DFT results

* C12H10Cl3N2Sb [P-1, triclinic]: HSE06 calculated band-gap energy 2.68 eV
* Hf3InN2 [P63/mmc, hexagonal]: r2SCAN calculated band-gap energy 0.00 eV
* VZnSF5 [P-1, triclinic]: HSE06 calculated band-gap energy 1.76 eV
* trirutile-type TiLi2F6, external pressure of 3 GPa: GLLB-SC calculated band-gap energy 7.71 eV
* ordered In0.75Al0.25Sb0.25As0.75 [Pmm2, orthorhombic], in the In3AlSbP3 lattice: HSE06 calculated band-gap energy 1.13 eV
* FeSi-type RuSi [P213, cubic]: HSE06 calculated band-gap energy 0.75 eV [experiment: band gap 0.31 eV (activated resistivity)]
* PaPtRbTe3 [Cmcm, orthorhombic]: HSE06 calculated band-gap energy 0.95 eV
* Bi3Sn3Sc10 [P-62m, hexagonal]: r2SCAN calculated band-gap energy 0.00 eV